Compound  Symmetry  Case  Functional  Remark  Average volume per atom [Å³ per atom]  measured
ZnSnO3  Amm2  -  GGA-PBEsol  -  17  -
Sr2PdAg intermetallic  P21/m  -  GGA-PBEsol  -  28  -
Cs4Ge(P2Se6)2  Pca21  -  HSE  it relaxed far from the starting structure  36  volume 32.01 Å³/atom (293 K, diffraction)
magnesium hafnium oxide (Mg2HfO4)  C2/m  (100) in-plane biaxial strain of -1.5%  r²SCAN  -  13  -
manganese iron hafnium antimonide (MnFe2Hf3Sb6)  P-31m  -  GGA-PBEsol  -  20  -
iridium palladium zinc germanide (IrPd4ZnGe)  P4/mmm  -  r²SCAN  -  15  -
thallium copper thorium selenide (TlCuThSe3)  Cmcm  -  r2SCAN+rVV10  -  27  volume 26.79 Å³/atom (100 K, diffraction)
Pb3Ge3S2Se4  P-3m1  -  r²SCAN  -  25  -
gadolinium iron osmium boride (Gd2FeOsB4)  P21/m  -  r²SCAN  -  12  -
LiNbCoAl intermetallic  F-43m  -  GGA-PBEsol  -  13  -
MgBeSe2  I-42d  -  r2SCAN+rVV10  -  21  -
CaPt2In intermetallic  P63/mmc  -  r²SCAN  -  20  -
ordered Ga0.75Al0.25Se0.75S0.25  P3m1  (0001) in-plane biaxial strain of -0.75%  HSE06+D3  -  24  -
ordered Mg0.75Zn0.25GeO3  C2  -  r²SCAN  -  11  -
calcium lanthanum nickel germanide (CaLaNi4Ge2)  P-6m2  -  r²SCAN  -  18  -
Sr4GeS5  I4  at 4 gigapascals  r2SCAN+rVV10  -  25  -
indium aluminum arsenide (InAl2As3)  Imm2  at 1 gigapascals  PET-OMat-S+D3(BJ) (machine-learned potential)  -  24  -
barium lead fluoride (BaPb2F6)  Immm  -  PET-MAD-S 1.6 (machine-learned potential)  -  18  -
ScHO  P63mc  -  r2SCAN+rVV10  -  10  -
manganese rhodium tantalum oxide (MnRhTaO6)  P42nm  -  r2SCAN+U  -  11  -
palladium boride (Pd2B)  I4/mcm  -  GGA-PBEsol  -  12  Pd2B (Pnnm): volume 12.47 Å³/atom (diffraction)
hafnium manganese phosphide (HfMnP)  Pnma  -  r²SCAN  -  14  -
TiTa5NiPt intermetallic  Pmm2  -  r²SCAN  -  16  -
CaMgAu2  P4/mmm  -  r²SCAN  -  21  -